First-principles data

With DFT-HSE06, we obtain for TiS₂ (titanium(IV) sulfide) (P3̄m1, No. 164) a calculated band gap of 0.71 eV. Measurements on it find a band gap of 0.3 eV (CdI2 type, single crystal). Calculations on Sr₂BiNbO₆ (C2/m, No. 12) (using the Ba₂BiNbO₆ cell parameters) with DFT-r2SCAN yield a calculated band gap of 2.43 eV. Calculations on NaZn₂GaO₄ (I4̄2m, No. 121) ((110) plane strained biaxially by +2%, remaining dimensions unchanged) with PBEsol+U yield a calculated band gap of 2.07 eV. Calculations on CaSc₂Se₄ (P2/m, No. 10) with r²SCAN+rVV10 yield a calculated band gap of 1.01 eV. Calculations on AlV₄Te₈ (C2/m, No. 12) with r²SCAN+rVV10 yield a calculated band gap of 0.00 eV. With DFT-HSE06, we obtain for Gd₃GaO₆ (Cmc2₁, No. 36) a calculated band gap of 5.28 eV. With MS-PBEl, we obtain for Y2AgSn (Amm2) a calculated band gap of 0.00 eV. Calculations on BaZnBe₂O₄ (P6̄2c, No. 190) with DFT-HSE06 yield a calculated band gap of 4.38 eV. Calculations on LaZrNO₂ (I2₁2₁2₁, No. 24) with DFT-HSE06 yield a calculated band gap of 3.31 eV. In the lab, LaZrNO2 (Pnma) shows a band gap of 2.8 eV. Calculations on Al₂SSe₂ (Cc, No. 9) (+1% uniaxial strain parallel to [001]) with DD-RSH-CAM yield a calculated band gap of 4.15 eV. Calculations on IO₂F (iodyl fluoride) (Cc, No. 9) with DD-RSH-CAM yield a calculated band gap of 4.69 eV. Calculations on C24H16Mo3N4O9 (C2) with DFT-HSE06 yield a calculated band gap of 3.33 eV. Calculations on CuGeAsTe (R3m, No. 160) with r²SCAN+rVV10 yield a calculated band gap of 0.00 eV. With r²SCAN+rVV10, we obtain for LaBeB₅ (P4mm, No. 99) a calculated band gap of 0.00 eV. Calculations on SnGe₄Si₃ (P4̄3m, No. 215) with HSE06 with spin-orbit coupling yield a calculated band gap of 0.67 eV. With DFT-r2SCAN, we obtain for LaCu₄Al₆ (P6̄m2, No. 187) a calculated band gap of 0.00 eV. Calculations on ScIn2AlN4 (Pmm2) with MS-PBEl yield a calculated band gap of 1.07 eV. With DFT-HSE06, we obtain for Ga2V3O8 (R-3m) a calculated band gap of 1.13 eV. Calculations on Li₂ThAs₂ (P3̄m1, No. 164) with r²SCAN+rVV10 yield a calculated band gap of 1.37 eV. Calculations on BaAg₂ZrBr₈ (P1̄, No. 2) with DFT-HSE06 yield a calculated band gap of 2.71 eV. Calculations on LuSbO4 (I41/a) with DSH+SOC yield a calculated band gap of 5.65 eV. With rev-vdW-DF2, we obtain for Zr₃Zn₂In (P4/mmm, No. 123) a calculated band gap of 0.00 eV. With DFT-HSE06, we obtain for C₉H₁₈AgClN₆S₃ (R3c, No. 161) a calculated band gap of 4.50 eV. With DFT-HSE06, we obtain for Ba7Al4Si9 (Fmm2) a calculated band gap of 0.00 eV.